Simulation summary

According to WC, TiP₂ (P6/mmm) has a density of states within about 0.2 eV of the Fermi level of 0.768 states/eV per atom and a mean Fermi velocity of 5.098 10⁵ m/s.
At the GGA-PBEsol level, hcp Lu (at 8 GPa) shows a density of states within about 0.2 eV of the Fermi level of 1.520 states/eV per atom, a Drude plasma energy (mean over directions) of 5.056 eV, a Drude plasma energy (in the basal plane) of 4.342 eV, a Drude plasma energy (along c) of 6.242 eV, a resistivity times mean free path, ρλ (mean over directions) of 8.146 10⁻¹⁶ Ω m² and a resistivity times mean free path, ρλ (in the basal plane) of 11.12 10⁻¹⁶ Ω m².
According to MACE-MPA-0+D3(BJ) (machine-learned potential), TiHfS₄ (P3̄m1) (+2% biaxial strain in the (0001) plane) (remark: without LO-TO splitting) has a top optical phonon of 336 cm-1.
At the LDA level, a two-dimensional structure of monoclinic CrCl₃ (2 layers) (remark: doubtful: it includes the strain energy of another functional's geometry) shows a cleavage energy of 0.1 J/m2.
According to r²SCAN+U, CeRb₂Br₅ (Pnma) (remark: the magnetic order is undecided) has a largest atomic moment of 1.00 μB, a magnetisation of 0.04 T and a lead of parallel spins over the best other order of 0.0 meV per magnetic atom.
According to r²SCAN, Sc₃As₂S (Immm) has a net moment of 0.0 μB/atom.
According to r²SCAN, RbBeVO4 (F-43m) has a net moment of 0.0 μB/atom.
At the r²SCAN level, Pt₂Ca₂Ge (C2/c) shows a least plasma energy over polarisations of 2.32 eV.
At the optB88-vdW level, HfN (P63/mmc) (remark: doubtful: it includes the strain energy of another functional's geometry) shows an energy of formation of -1.9 eV/atom. Experimentally, HfN (B1, Fm-3m) has a formation enthalpy of -88.2 kcal/mol (298 K).
At the r²SCAN level, HgAsO3 (P-31m) shows a density-of-states mass of the electrons of 0.23 mₑ, an electron mass in the lightest direction of 0.15 mₑ, an electron mass in the heaviest direction of 0.29 mₑ, an electrons' distance to the next band at their edge of 3.77 eV, a density-of-states mass of the holes of 1.63 mₑ and a hole mass in the lightest direction of 0.37 mₑ.
At the r²SCAN level, CaLaInBr6 (P-6) shows a net moment of 0.0 μB/atom.
According to LDA, Sn₂OF₂ (C2/m) (-1.5% uniaxial strain along [001]) has a theoretical smallest direct gap of 2.496 eV.
At the GGA-PBE level, rock-salt LiCl (Fm-3m) shows a shear modulus (Hill average) of 20.39 GPa, a Young's modulus (Hill average) of 50.40 GPa, an elastic constant C11 of 51.94 GPa, an elastic constant C12 of 21.76 GPa and an elastic constant C44 of 24.95 GPa. Experimentally, it has a shear modulus of 19.26 GPa (rock salt, 295 K, Hill average of single-crystal constants, ultrasonic pulse), a Young's modulus of 47.97 GPa (NaCl structure, polycrystal, 298 K, Voigt-Reuss-Hill average of single-crystal constants, from single-crystal elastic constants), a C11 of 49.4 GPa (rock-salt, single crystal, 298 K), a C12 of 23.1 GPa (single crystal, 300 K) and a C44 of 24.6 GPa (single crystal, 300 K).
According to r²SCAN+rVV10, α-GeTe has a density of 6.12 g/cm³ and a cohesive energy of 3.33 eV/atom. In experiments on it, the density is 6.18 g/cm³ (rhombohedral, 300 K) and the cohesive energy is 3.05 eV per atom (heats of formation).
At the HSEsol level, WTlCsO₄ (Pnma) shows a volume of 22 Å³/atom.
At the r²SCAN level, MnLiSb (F4̄3m) shows a volume of 22 Å³/atom.
At the r²SCAN level, AcInSe2 (R-3m) shows a static permittivity of 28.
At the r²SCAN level, Cr₂BC (Cmcm) shows a volume of 9 Å³/atom.
At the GGA-PBEsol level, AlTi (P3̄m1) (2 + 2 superlattice) shows a volume of 16 Å³/atom.
According to PET-OMAD-S (machine-learned potential), HfSiC2 (P-4m2) has an elastic constant C44 of 37.52 GPa, a Poisson's ratio (Hill average) of 0.356, a longitudinal speed of sound in a polycrystal of 5.806 km/s, a transverse speed of sound in a polycrystal of 2.747 km/s and an elastic Debye temperature of 392.1 K.
At the GGA-PBEsol level, B2 RuAl (Pm-3m) shows a density of states within about 0.2 eV of the Fermi level of 0.778 states/eV per atom, a mean Fermi velocity of 5.671 10⁵ m/s, a Drude plasma energy (mean over directions) of 7.840 eV and a resistivity times mean free path, ρλ (mean over directions) of 5.580 10⁻¹⁶ Ω m².
At the r²SCAN level, In₂BAsSb₂ (I4̄m2) shows a density of 5.751 g/cm³, a mean distance to the nearest neighbour of 2.517 Å, a lattice constant a of 4.165 Å, a lattice constant c of 18.60 Å and a mean distance from the B site to its 4 nearest neighbours of 2.418 Å.
According to r²SCAN, Au₃Zr (Pmmn) has a density of 15.51 g/cm³, an energy above competing phases of -20 meV/atom, a cohesive energy of 4.51 eV/atom and a states at Fermi level of 0.49 per eV per atom.
At the GGA-PBEsol level, rock-salt NbC (-0.8% biaxial strain in the (001) plane) shows a density of states within about 0.2 eV of the Fermi level of 0.355 states/eV per atom, a mean Fermi velocity of 8.261 10⁵ m/s, a Drude plasma energy (mean over directions) of 7.640 eV, a Drude plasma energy (in the basal plane) of 7.674 eV, a Drude plasma energy (along c) of 7.571 eV and a resistivity times mean free path, ρλ (mean over directions) of 7.053 10⁻¹⁶ Ω m².